{"compound": "triclinic SnAsS", "space_group": "No. 2", "method": "HSE06+D3", "theoretical band gap [eV]": 1.32}
{"compound": "tetragonal RbN3", "space_group": "No. 123", "system": "at the lattice parameters of KN3", "method": "r2SCAN meta-GGA", "theoretical band gap [eV]": 4.25}
{"compound": "rhombohedral CsSnF3", "space_group": "No. 161", "system": "at the lattice parameters of CsPbF3", "method": "HSE06@PBE", "theoretical band gap [eV]": 4.37}
{"compound": "tetragonal In3P2Sb", "space_group": "No. 119", "method": "B1WC", "theoretical band gap [eV]": 0.57}
{"compound": "trigonal Zr2CoCuSn2", "space_group": "No. 156", "method": "HSE06 hybrid DFT", "theoretical band gap [eV]": 0.00}
{"compound": "tetragonal Rb2BaSnSe4", "space_group": "No. 121", "method": "HSE06 hybrid DFT", "theoretical band gap [eV]": 2.80}
{"compound": "rhombohedral Ir4P4Te3S", "space_group": "No. 146", "system": "+3% biaxial strain in (0001), no Poisson relaxation", "method": "HISS", "theoretical band gap [eV]": 2.11}
{"compound": "monoclinic Al2O3", "space_group": "No. 12", "method": "HSE06 hybrid DFT", "theoretical band gap [eV]": 5.93, "experiment": "Al2O3 (phase not stated): band gap = 8.8 eV"}
{"compound": "hexagonal Ca3Mg3In2Ga", "space_group": "No. 189", "system": "(10-10) facet, film thickness 20.6 Å", "method": "HSE12", "theoretical band gap [eV]": 0.00}
{"compound": "rhombohedral Na2LiAc3Sb3H3", "space_group": "No. 155", "method": "M05", "theoretical band gap [eV]": 1.63}
{"compound": "Ba4Sr3Ca4", "space_group": "C2/m", "method": "r2SCAN meta-GGA", "theoretical band gap [eV]": 0.00}
{"compound": "monoclinic Ca2PtAu2", "space_group": "No. 12", "method": "r2SCAN meta-GGA", "theoretical band gap [eV]": 0.00}
{"compound": "B1 SrSe", "system": "geometry: r2SCAN-rVV10", "method": "PBEsol-1/2", "theoretical band gap [eV]": 3.93, "experiment": "optical gap = 3.73 eV (NaCl type, 300 K, absorption edge)"}
{"compound": "orthorhombic GaAl4AsSb4", "space_group": "No. 44", "method": "vdW-DF3-opt2", "theoretical band gap [eV]": 0.54}
{"compound": "InTe", "space_group": "R-3m", "system": "-2.4% biaxial strain in the (0001) plane, other dimensions held", "method": "TASK", "theoretical band gap [eV]": 1.17, "experiment": "unstrained InTe (tetragonal TlSe-type, I4/mcm): band gap = 0.4 eV (77 K, scanning tunnelling spectroscopy)"}
{"compound": "trigonal CaLaN", "space_group": "No. 156", "method": "r²SCAN+rVV10", "theoretical band gap [eV]": 0.00}
{"compound": "monoclinic Na2Mn2VTe6", "space_group": "No. 12", "method": "HSE06 hybrid DFT", "theoretical band gap [eV]": 0.00}
{"compound": "Ba2SrCu3F14", "space_group": "C2/c", "method": "HSE06 hybrid DFT", "theoretical band gap [eV]": 1.96}
{"compound": "monoclinic Li5SbO5", "space_group": "No. 12", "method": "r²SCANh", "theoretical band gap [eV]": 4.80}
{"compound": "tetragonal CsLiHgTe2", "space_group": "No. 119", "method": "HSE06 hybrid DFT", "theoretical band gap [eV]": 1.50}
{"compound": "YbHCl", "space_group": "P4/nmm", "method": "r2SCAN meta-GGA", "theoretical band gap [eV]": 0.55}
{"compound": "K4OBrI", "space_group": "I4mm", "method": "HISS", "theoretical band gap [eV]": 2.95}
{"compound": "monoclinic Sr3Ga2P4", "space_group": "No. 15", "method": "DD-RSH-CAM with spin-orbit coupling", "theoretical band gap [eV]": 1.94}
{"compound": "ZrCu6In6", "space_group": "Immm", "method": "r2SCAN meta-GGA", "theoretical band gap [eV]": 0.00}